Calculated properties

[r2SCAN] orthorhombic Ni5CuZn6 (Cmmm, no. 65) (remark: elastically unstable): calculated density = 8.86 g/cc
[HSE06] monoclinic RbCuMnCl5 (C2/c, no. 15): calculated bandgap energy = 1.23 eV
[r²SCAN+U] trigonal Cs2UF6 (P-3m1, no. 164): calculated smallest valence-to-conduction band separation at the same k-point = 2.17 eV, calculated band gap including spin-orbit coupling = 1.79 eV
[r²SCAN+rVV10] Au (100) grown on Li3TaO4 (010) (remark: this method failed a lab check: work of separation): work of separation W_sep = 0.740 J/m2
[HSE06] orthorhombic Ag2GeS3 (Cmc21, no. 36), biaxially strained by +0.8% in the (100) plane: calculated direct gap Eg,dir = 1.898 eV, total energy per atom referenced to zero strain = 0.669 meV atom⁻¹, mean in-plane stress (negative in compression) = 0.632 GPa; vs observed: unstrained Ag2GeS3 (Cmc21): smallest direct gap 2.13 eV (powder, UV-vis diffuse reflectance)
[r²SCAN+rVV10] triclinic C8H18N2S (P-1, no. 2): S 3p electron count per atom (filled states) = 2.8, S 3p-band center vs. VBM (occupied states) = -4.30 eV
[r2SCAN] monoclinic AgIrF6 (C2/m, no. 12): energy above the hull (EAH) = 12 meV atom⁻¹, crystal binding energy relative to isolated atoms = 3.50 eV atom⁻¹, calculated density = 5.72 g/cc, formation enthalpy with spin-orbit coupling = -1.620 eV atom⁻¹
[r2SCAN] monoclinic Sc6SiP2Te3 (C2/m, no. 12): bulk elastic modulus = 80 GPa
[r2SCAN] orthorhombic Ni2FeS3 (Pnma, no. 62): magnetic moment per atom = 0.00 μB/atom
[r²SCAN+rVV10] orthorhombic YBi2 (Pnma, no. 62): reflectivity at 450 nm = 58 %, reflectivity at 550 nm = 61 %, reflectivity at 633 nm = 56 %, reflectivity at 650 nm = 56 %
[r2SCAN] 8H-SiC (P63mc), at 4 GPa: unit cell dimension a = 3.062 Å, c lattice constant = 20.02 Å, calculated density = 3.277 g/cc, mean nearest-neighbor separation = 1.875 Å, minimum first-shell distance around Si = 1.874 Å, largest Si–ligand distance in the first coordination shell = 1.882 Å; vs observed: SiC (6H, P63mc) at ambient pressure: density 3210 kg/m³ (300 K); SiC (8H, P63mc) at ambient pressure: a = 3.078, c = 20.108 Å
[r²SCAN with HSE06 band edges] Hf2ON2 (P1), C on N's site, site 1a at 0.5 0.26 0.03 (remark: further charges may be stable): no-phonon line energy for electron trapping by the defect in charge state 0 = 2.11 eV, lattice relaxation energy for electron capture by the 0 charge state = 0.73 eV, avg. phonon energy (e⁻ capture at q = 0) = 53 meV, lower limit of the Huang-Rhys parameter for electron capture at q = 0 = 13.8, Eem (radiative e⁻ capture, initial charge 0) = 1.39 eV
[r2SCAN] CoNi8 (I4/mmm): elastic constant C11 = 409 GPa, elastic constant C12 = 89.2 GPa, elastic constant C13 = 174 GPa, elastic constant C33 = 314 GPa, elastic constant C44 = 151 GPa, elastic constant C66 = 64.4 GPa
[r2SCAN] LaMo6Se8 (R-3): product of resistivity and electron mean free path along the least favourable axis = 94.0 ×10⁻¹⁶ Ω m², transport spin polarisation = -21 %
[r2SCAN] orthorhombic Ti5Bi2As2 (Cmce, no. 64): As 4s electron count per atom (filled states) = 1.5, band center ε_4s − EF of occupied As states = -12.21 eV, As 4p electron count per atom (filled states) = 3.8, band center ε_4p − EF of occupied As states = -4.43 eV
[r²SCAN's bands fitted to HSE06's (with spin-orbit coupling)] monoclinic Na2GaAlSn4 (P21, no. 4), temperature: 900, bands: hse06, carriers: electrons, doping: 19: band-gap energy of the bands employed, from HSE06 with spin-orbit coupling (SOC) = 0.65 eV
[r2SCAN] Ba2Pd8As (Amm2): reflectivity at 450 nm = 50 %, reflectivity at 550 nm = 54 %, reflectivity at 633 nm = 53 %, reflectivity at 650 nm = 54 %
[r²SCAN+U] β′-LiNiPO4: paramagnetic Curie temperature θp = -25 K; vs observed: LiNiPO4 (orthorhombic, Pnma): Curie-Weiss temperature -79 K
[r2SCAN] hexagonal ZrIrSi (P-62m, no. 189): main component Vzz of the EFG tensor at Zr = -1.64 ×10²¹ V/m², magnitude of the Zr quadrupole coupling constant = 6.96 MHz, frequency of the uppermost Zr NQR line = 2.06 MHz
[HSE06 + spin-orbit coupling] KCaBe2(BO3)2F (P-31c), electrons: Seebeck coefficient S at T = 600 K and doping concentration 1e+18 cm⁻³ = -513 uV/K, Seebeck coefficient S at T = 600 K and doping concentration 1e+19 cm⁻³ = -318 uV/K, Seebeck coefficient S at T = 600 K and doping concentration 1e+20 cm⁻³ = -143 uV/K
[HSE06] orthorhombic CuCdSnO4 (Imma, no. 74): calculated bandgap energy = 2.52 eV
[r2SCAN] tetragonal Ca4GeP4 (P42/nmc, no. 137), T/K = 300: lattice component of thermal conductivity (κl) = 3.8 W/(m·K), isotopically pure κph = 3.9 W/(m·K), lattice thermal conductivity at a crystallite size of 100 nm = 2.4 W/(m·K), phonon thermal diffusivity = 2.4 mm²/s, volumetric heat capacity at constant volume = 1.61 MJ/(m³ K), Cv-weighted anharmonic phonon linewidth as % of frequency = 2.0
[r2SCAN] wurtzite AlN (P63mc), Si on Al's site next to Si on Al's site: pair binding energy for Si_Al⁺ + Si_Al⁺ → (Si_Al-Si_Al)²⁺ (positive means attraction) = -0.62 eV, pair binding energy for Si_Al⁻ + Si_Al⁺ → (Si_Al-Si_Al)⁰ (positive means attraction) = 0.80 eV
[r²SCAN+U+rVV10] tetragonal Cu2MnBr4 (I-42m, no. 121): in-plane (ab) electron effective mass = 0.27 m_e, me*[001] = 0.28 m_e
[r2SCAN] rhombohedral CaCu3S3 (R-3, no. 148) (remark: metallic, and in good metals electrons carry most of the heat): Pugh's ratio B/G = 2.35, vl = 5.05 km s⁻¹, transverse acoustic velocity = 2.63 km s⁻¹, Debye sound velocity vD = 2.95 km s⁻¹, θD = 336 K, minimum lattice thermal conductivity = 0.84 W/(m·K)
[HSE06] rhombohedral Cs3Cr2I9 (R-3c, no. 167): calculated smallest valence-to-conduction band separation at the same k-point = 1.88 eV, calculated band gap including spin-orbit coupling = 1.75 eV
[r²SCAN+rVV10] orthorhombic Ba3AgAs4 (Immm, no. 71): imaginary part of the interband dielectric function at 3 eV = 8.1, imaginary part of the interband dielectric function at 5 eV = 6.7
[r2SCAN] rhombohedral ordered Zr0.5Ti0.5Mn2 (R3m, no. 160) (remark: metallic, and in good metals electrons carry most of the heat): Pugh's ratio B/G = 0.87, vl = 5.33 km s⁻¹, transverse acoustic velocity = 3.59 km s⁻¹, Debye sound velocity vD = 3.92 km s⁻¹, θD = 468 K, minimum lattice thermal conductivity = 1.1 W/(m·K)
[r²SCAN + spin-orbit coupling] Cu2MgS2 (P-3m1), electrons: Seebeck coefficient S at T = 900 K and doping concentration 1e+18 cm⁻³ = -438 uV/K, Seebeck coefficient S at T = 900 K and doping concentration 1e+19 cm⁻³ = -247 uV/K, Seebeck coefficient S at T = 900 K and doping concentration 1e+20 cm⁻³ = -113 uV/K
[r2SCAN] tetragonal RbNaOsO4 (I-4, no. 82): mean atoms-in-molecules (AIM) basin volume for Rb = 26.8 Å^3, mean atoms-in-molecules (AIM) basin volume for Na = 9.6 Å^3, mean atoms-in-molecules (AIM) basin volume for Os = 18.3 Å^3, mean atoms-in-molecules (AIM) basin volume for O = 19.3 Å^3
[r2SCAN] orthorhombic YFe5B2 (Immm, no. 71): main component Vzz of the EFG tensor at Y = 2.25 ×10²¹ V/m², η of the EFG at Y = 0.62, main component Vzz of the EFG tensor at B = -0.25 ×10²¹ V/m², η of the EFG at B = 0.73, magnitude of the B quadrupole coupling constant = 0.249 MHz, frequency of the uppermost B NQR line = 0.135 MHz
[MACE-MPA-0 (machine-learned potential)] trigonal MgCdHg2S4 (P3m1, no. 156): V/N = 25.9 Å³/atom